First-principles data

r2SCAN+rVV10 run on Cs5V2As4 in #23 finished: volume = 38 Å³/atom
r2SCAN run on GdCuAs2 in #129 finished: volume = 19 Å³/atom
GFN1-xTB (tight binding) run on SiSn in #187, +2.25% biaxial strain in the (0001) plane finished: volume = 28 Å³/atom
r2SCAN run on Rb3TlLa2O4 in R-3m, no spin finished: volume = 24 Å³/atom
r2SCAN+D4 run on (SeOCl2)2(Cl2) in P-1 finished: volume = 26 Å³/atom
PET-MAD-S 1.6 (machine-learned potential) run on InAl2N3 in #156, +1.5% biaxial strain in the (0001) plane finished: volume = 12 Å³/atom
r2SCAN run on SrHgF3 in P-3m1 finished: volume = 18 Å³/atom
MACE-MPA-0 (machine-learned potential) run on LuAuGe in #186, at 8 GPa finished: volume = 19 Å³/atom; vs observed: LuAuGe (P63mc) at ambient pressure: volume 19.68 Å³/atom (diffraction)